Formula; Symmetry; Case; experiment; Theory; Remark; Result
EuO; Fm-3m; -; C11 192 GPa (single crystal, 78 K, ultrasonic velocities), C12 42.5 GPa (78 K); revPBE+D3; -; "isotropic shear modulus 66.1 GPa; Young's modulus of a randomly oriented polycrystal 162 GPa; Poisson coefficient ν in the isotropic approximation 0.229; elastic constant C11 217 GPa; elastic constant C12 41.2 GPa; elastic constant C13 41.2 GPa"
CaTi3O7; Pnma; -; -; r²SCAN with spin–orbit coupling; -; electronic band gap at the r2SCAN+SOC level 3.32 eV
TiNbAl2; Fm-3m; fixed TiNbRu2 cell; -; optB88-vdW; doubtful; D(E) averaged from about 0.2 eV below to about 0.2 eV above E_F 0.856 states/eV per atom
Zn4Te3Se; P-43m; small hole polaron; -; r²SCAN+rVV10; no self-trapped carrier was found; self-trapping energy 0.00 eV
SmMn(SeO3)2Cl; P-1; at a temperature of 300 K; -; r²SCAN+U; -; "frequency ω at which the normalized cumulative κ_L of 100 nm grains reaches 50% 45 cm⁻¹; frequency ω at which the normalized cumulative κ_L of 100 nm grains reaches 90% 143 cm⁻¹"
InGa3As4; Pmm2; -1% biaxial strain in the (010) plane; -; DFT-HSE06; -; minimum optical phonon frequency ω_min at the Γ point (imaginary modes negative) 59.46 cm⁻¹
AlAuB4; P6/mmm; at p = 3 GPa; -; WC+SOC; -; D(E) averaged from about 0.2 eV below to about 0.2 eV above E_F 0.143 states/eV per atom
Im-3m Ta(110) on P212121 GeF2(101); -; -; -; r²SCAN+rVV10; this method failed a lab check: work of separation; ideal work of separation 2.05 J/m2